RbUO3 (Pm-3m): calculated and measured properties

Formation energy
- calculated, r2SCAN: -3.181 eV/atom
- calculated, SevenNet-l3i5 (machine-learned potential): -2.886 eV/atom
- calculated, PBE: -2.862 eV/atom
- calculated, r2SCAN+U: -3.158 eV/atom
- calculated, HSE06: -3.139 eV/atom
- calculated, TM: -2.986 eV/atom
- calculated, r2SCAN+rVV10: -3.213 eV/atom
- calculated, PBEsol: -2.862 eV/atom
- measured: -1521 kJ/mol, or -3.153 eV/atom (formation enthalpy, 298.15 K, solution calorimetry)

Lattice constant a
- calculated, PBEsol: 4.311 Å
- measured: 4.323 Å (cubic perovskite)

Volume
- calculated, PBEsol+U: 16.23 Å³/atom
- calculated, r2SCANh: 16.13 Å³/atom
- calculated, HSE06: 16.08 Å³/atom
- calculated, PBEsol: 16.02 Å³/atom
- calculated, PBE0: 16.09 Å³/atom
- calculated, r2SCAN: 16.26 Å³/atom
- calculated, r2SCAN+U: 16.31 Å³/atom
- calculated, r2SCAN+rVV10: 16.11 Å³/atom
- calculated, SevenNet-l3i5 (machine-learned potential): 16.6 Å³/atom
- calculated, TM: 16.18 Å³/atom
- calculated, LDA+U: 16.2 Å³/atom
- calculated, PBE: 16.58 Å³/atom
- measured: 16.15 Å³/atom (diffraction)